Computed values

[r²SCAN+DMFT at 600 K] ScTi3N4 in Cmmm: share of the density of states projected onto magnetic ions at the poorer gap edge in dynamical mean-field theory (0 if there is no gap or a wide band sets it) = 0.00 %
[r²SCAN+SOC] Ga3AlSbP2N in Pmm2: atomic volume = 19.0 Å3/atom
[r²SCAN+rVV10 shifted to the HSE06 gap] ordered NpOI₀.₅Br₀.₅ in #99: long-wavelength limit of the optical refractive index n∞ = 2.24, high-frequency relative permittivity = 5.01, n(589 nm) = 2.37, Δn(λ → ∞) = 0.140, Δn(589 nm) = 0.191, optical absorption edge at 1 μm⁻¹ (direct transitions only) = 2.73 eV
[DFT (r2SCAN)] ZrTiNSe in #160, lattice fixed to that of ZrTiCSe: density of states within about 0.2 eV of the Fermi energy = 0.571 states/eV per atom, mean Fermi speed = 3.922 10⁵ m/s, orientationally averaged unscreened plasma frequency = 4.190 eV, Drude ħω_p (ab-plane component) = 4.316 eV, Drude plasma frequency for light polarized along c = 3.925 eV, direction-averaged ρλ = 12.64 10⁻¹⁶ Ω m²
[r²SCAN+U] Zn₂Cr₅(PO₄)₆ in #2: elastic constant C44 = 83.2 GPa, elastic constant C55 = 56.2 GPa, elastic constant C66 = 59.9 GPa, elastic constant C14 = -14.2 GPa, elastic constant C15 = -12.8 GPa, elastic constant C16 = 1.0 GPa
[DFT (r2SCAN)] Sr₂AgGa in #38: elastic constant C44 = 16.3 GPa, elastic constant C55 = 14.7 GPa, elastic constant C66 = 14.0 GPa
[hybrid DFT (HSE06)] HfZrO4 in Pc, Ga on Hf's site next to interstitial H, an ordered alloy (remark: some electrons of Ga_Hf(-3) may be the host's own; the host may rearrange around Ga_Hf(-3)): complex binding energy (Fermi level at the conduction band minimum, energy cost of separating the pair) = -0.57 eV
[DFT-PBEsol] antiferrodistortive SrTiO₃, bismuth dopant on a titanium site, 1-in-8 replacement: calculated largest energy gap near the Fermi level = 1.073 eV, calculated highest occupied to lowest unoccupied eigenvalue gap = 0.000 eV [experiment: undoped SrTiO3 (perovskite, I4/mcm): band gap = 3.26 eV (single crystal, 3 K, optical absorption)]
[DFT (r2SCAN)] wurtzite HgSe: atomic volume = 29.6 Å3/atom [experiment: HgSe (F-43m): volume = 28.15 Å³/atom (diffraction)]
[r²SCAN+rVV10] orthorhombic LaAsTe(100) with an InSe(0001) (P6̄m2) overlayer: work of separation W_sep = 0.493 J m⁻², shortest nearest-neighbour distance across the interface = 3.21 Å
[DFT (r2SCAN)] Eu2GeB2O8 in Pbcn: Eu local moment = 5.97 Bohr magnetons
[r²SCAN+rVV10 with HSE06 band edges] ordered Cd₀.₅Zn₀.₅Se in #160, selenium antisite on the cadmium site, under the most favorable growth conditions for the defect (remark: further charges may be stable): formation energy ΔEf with the Fermi level at the center of the bandgap = 1.51 eV
[r²SCAN shifted to the HSE06 gap] LiHgNpO₅ in #15: long-wavelength limit of the optical refractive index n∞ = 2.14, high-frequency relative permittivity = 4.60, n(589 nm) = 2.26, Δn(λ → ∞) = 0.135, Δn(589 nm) = 0.172, optical absorption edge at 1 μm⁻¹ (direct transitions only) = 2.78 eV
[Meep, on r²SCAN] MnN in #216, gap: HSE06, wavelength: 193, period: 100, width: 30, height: 150: polarization extinction ratio (PER) of the wire grid at 193 nm = 23.2 dB, WGP transmission T (λ = 193 nm) = 28 %
[DFT (r2SCAN)] Ru3Ir in Pm-3m: shear modulus μ = 231 GPa, Young's modulus of elasticity = 567 GPa
[rVV10] Ge₆SSeTe₄ in #156, -3% (0001) biaxial strain: minimum optical phonon frequency ω_min at the Γ point (imaginary modes negative) = 28.84 1/cm
[PET-MAD-S 1.6 (machine-learned potential)] Li₃ClI₂ in #44: bulk modulus B0 = 19 GPa
[r²SCAN+rVV10 with HSE06 band edges] tetragonal ZnGeP₂(110) with a tetragonal ZnGeAs₂(110) overlayer (remark: not checked against measurements): valence band offset (film relative to the substrate) = 0.51 eV, conduction band offset (film relative to the substrate) = -0.34 eV
[DFT (r2SCAN)] CaPr2Cu4P4 in P-3m1 (remark: only rough, in a semimetal): ωp,mid/ωp,max (principal values) = 1
[r²SCAN+rVV10] β-Ba₂TiO₄(001) with a hexagonal Pt₂Si₃(101̄0) overlayer (remark: this method failed a lab check: work of separation): work of separation W_sep = 1.06 J m⁻²
[DFT (r2SCAN)] AgHg2AlS4 in Ama2: CBM effective mass = 0.15 m₀
[DFT-PBEsol] Cs₃LaSc₂S₆ in #8: average ε∞ = 5.715, static refractive index n(0) averaged over directions = 2.391
[r²SCAN+rVV10] C₇H₃NO₄Zn in #33: distance between the nearest carbon and hydrogen atoms = 1.08 Å, distance between the nearest carbon and oxygen atoms = 1.25 Å, distance between the nearest carbon and nitrogen atoms = 1.34 Å, shortest C–C distance = 1.38 Å, distance between the nearest zinc and oxygen atoms = 1.98 Å
[r²SCAN+rVV10 shifted to the HSE06 gap] C₁₂H₁₈O₅ in #7: optical absorption edge at 1 μm⁻¹ (direct transitions only) = 4.85 eV, calculated absorption onset relative to the band gap = 0.15 eV, optical absorption edge at 10 μm⁻¹ (direct transitions only) = 4.98 eV, linear absorption coefficient (direct transitions, 589 nm) = 0.00 per μm, limiting efficiency of a 0.5-micrometre-thick solar cell based on the direct absorption spectrum = 0.0 %